DFT results

SnPbSi2CGe3 (space group Pmm2), 1 + 1 superlattice
functional: SCAN
cell volume per atom: 22.4 Å³/atom

F6 Lu1 Na3 (space group P1̄)
functional: r2SCAN
cell volume per atom: 12.5 Å³/atom

Co1 La4 Pa1 Ru1 (space group Cc)
functional: r2SCAN
degree of current spin polarization (negative when minority-spin dominated): 0.0 %
smallest principal plasma frequency: 1.59 eV
largest principal value of the plasma frequency tensor: 2.03 eV
ρ × λ: 32.3 10⁻¹⁶ Ω m²
ρ × λ (best axis): 26.4 10⁻¹⁶ Ω m²
ρλ along the worst axis: 40.1 10⁻¹⁶ Ω m²

B4 O8 Si1 (space group R3)
functional: r2SCAN
net magnetization: 0.00 μB per atom

CrB-type niobium monoboride (space group Cmcm), +1% [010] uniaxial strain, lateral dimensions fixed
functional: PBEsol
mean NN distance: 2.138 Å
shortest B–X distance (X in the first shell): 1.876 Å
largest B–ligand distance in the first coordination shell: 1.876 Å

Ba1 Cu2 Ga1 (space group R3̄m)
functional: r2SCAN
maximum phonon frequency ω_max at the Gamma point (no NAC): 215 1/cm
min. optical phonon freq.: 51 1/cm
frequency ω for in-phase motion of barium and its periodic copies: 61 1/cm

Ba1 Cu1 Sb1 (space group P6₃/mmc)
functional: PBE
crystallographic density Dx: 6.04 g/cm3
energy relative to competing phases: -43 meV/atom
atomization energy per atom: 3.42 eV per atom
N(EF): 0.088 per eV per atom

half-Heusler TiRhSb (space group F-43m)
functional: r²SCAN, of the electrons alone, at long wavelengths
refraction index: 4.159
double refraction: 0.000

KIrPtB2 (space group Fdd2)
functional: PBE
enthalpy of formation: -0.24 eV per atom

zircon-type yttrium arsenate
functional: a calculation of effective masses (r²SCAN on HSE06's structure, without spin-orbit coupling)
r²SCAN mean hole effective mass mh*: 3.27 mₑ
m*_DOS,e: 0.49 mₑ
lightest principal electron mass: 0.47 mₑ
heaviest principal electron mass: 0.51 mₑ
splitting between the lowest and next conduction bands at the conduction band minimum: 2.00 eV
valence-band DOS effective mass: 5.19 mₑ

Cu2 Lu1 S4 Sc1 (space group P3m1)
functional: HSEsol
net magnetization: 0.00 μB per atom

Ac2 Co1 Mn1 O6 (space group C2/m), double counting: following, kelvin: 600
functional: PBEsol+DMFT at 600 K
percentage of magnetic-ion-derived states at the poorer edge of the DMFT gap Eg, reported as 0 if Eg is zero or set by a wide band: 6 %

Pb1 S2 Sr1 (space group I4₁/amd)
functional: r2SCAN
net magnetization: 0.00 μB per atom

ClO (chlorine monoxide) (space group P1̄)
functional: r²SCAN+D4
enthalpy of formation: 0.06 eV per atom

Br1 H5 O2 (space group C2/m)
functional: r²SCAN+rVV10
cell volume per atom: 10.5 Å³/atom

Ag (space group Fm-3m), +0.75% biaxial strain in the (001) plane
functional: LDA
cell volume per atom: 16.2 Å³/atom
measured: unstrained Ag (Fm-3m): volume 17.06 Å³/atom (diffraction)